Calculated properties

Formula	Symmetry	Theory	Remark	Result	experiment
Br8 Cd1 Sr3	C222	r²SCAN+rVV10	-	theoretical E_g^dir 4.10 eV	-
F15 H2 N1 O1 Rb4 Ti2	P1	HSE06	-	theoretical E_g^dir 4.65 eV	-
Ge2 S5 Sr1	Fd-3m	HSE06	-	theoretical E_g^dir 3.28 eV; theoretical electronic band gap E_g with SOC included 3.28 eV	-
Sr2UN3	Fddd	HSE06	-	theoretical E_g^dir 2.19 eV	-
Ag1 Dy1 Se2	I4_1md	HSE06	4f levels left out	theoretical E_g^dir 2.52 eV	-
SrAl2SiO6	C2/c	HSE06	-	theoretical E_g^dir 5.81 eV; theoretical electronic band gap E_g with SOC included 5.67 eV	-
Fe2 H13 Li1 Mg4	P6_3/mmc	r2SCAN	-	theoretical E_g^dir 2.51 eV	-
Ce1 Nb1 O5 Tl1	C2/c	HSE06	-	theoretical E_g^dir 3.50 eV; theoretical electronic band gap E_g with SOC included 3.34 eV; theoretical smallest direct gap including spin–orbit coupling (SOC) 3.38 eV	-
C5H6N2OSe	P21/c	HSE06	-	theoretical E_g^dir 3.40 eV; theoretical electronic band gap E_g with SOC included 3.20 eV	-
La1 Nb1 O4	I4_1/a	HSE06	-	theoretical E_g^dir 5.92 eV; theoretical density 5.80 g/cm³; energy above the convex hull of competing phases -84 meV per atom	La1 Nb1 O4 (monoclinic fergusonite, C2/c): band gap 4.35 eV (powder, UV-vis diffuse reflectance); La1 Nb1 O4 (monoclinic, C2/c): density 5.906 g/cm³ (powder, X-ray density, XRD unit cell)
Sr8Sb5Br	I-4	HSE06	-	theoretical E_g^dir 1.57 eV; theoretical electronic band gap E_g with SOC included 1.40 eV; theoretical smallest direct gap including spin–orbit coupling (SOC) 1.40 eV	-
C19H12N2O2	C222_1	HSE06	-	theoretical E_g^dir 3.62 eV; theoretical electronic band gap E_g with SOC included 3.62 eV	-
Bi1 O12 Pb3 V3	Cc	PBEsol	-	theoretical E_g^dir 2.64 eV	-
As4 S15 Sr9	R3m	HSE06	-	theoretical E_g^dir 2.98 eV; theoretical electronic band gap E_g with SOC included 2.77 eV	-
Ag1 Ca3 O4	Cmmm	HSE06	-	theoretical E_g^dir 1.47 eV	-